compound & space group & case & experiment & method & calculated band gap [eV] \\
\hline
copper(II) sulfide & R3m & - & - & PBE & 0.00 \\
Mo4O11 & Pnma & - & - & r2SCAN+U & 0.00 \\
PtLi$_2$N$_2$ & P$\bar{3}$m1 & - & - & HSE06 & 2.41 \\
Nb$_2$Ba$_3$RaO$_9$ & P321 & - & - & PBEsol & 3.23 \\
NaYS2 & R-3m & - & NaYS2 (R-3m): optical gap = 4.01 eV (at room temperature, from photoluminescence excitation spectra, on an Eu-doped single crystal) & HSE06 & 3.23 \\
ScLiRb$_2$F$_6$ & Fm$\bar{3}$m & - & - & r2SCAN0 & 10.77 \\
VMoO$_6$H & Cm & - & - & HSE06 & 4.38 \\
beta-Cu$_2$BaS$_2$ & - & - & Cu2BaS2 (phase not stated): band gap = 2.3 eV & PW91 & 0.54 \\
InAlPAs & Pmm2 & -0.5% biaxial strain in the (001) plane & - & RPBE & 0.86 \\
HfTh$_2$Te$_6$ & P$\bar{3}$1m & - & - & HSE06 & 1.24 \\
Hg2Sb3Cl & C2/c & - & - & HSE06 & 1.17 \\
Th$_2$PbO$_4$F$_2$ & P$\bar{3}$m1 & - & - & r²SCAN & 4.53 \\
SnF$_3$ & R$\bar{3}$ & - & - & G0W0 with spin-orbit coupling & 6.10 \\
Al$_3$Cu & P4/mmm & - & - & WC & 0.00 \\
Sc$_2$ICl$_2$ & C2/m & - & - & HSE06 & 1.05 \\
Ru3Rh & P-6m2 & - & - & PBE & 0.00 \\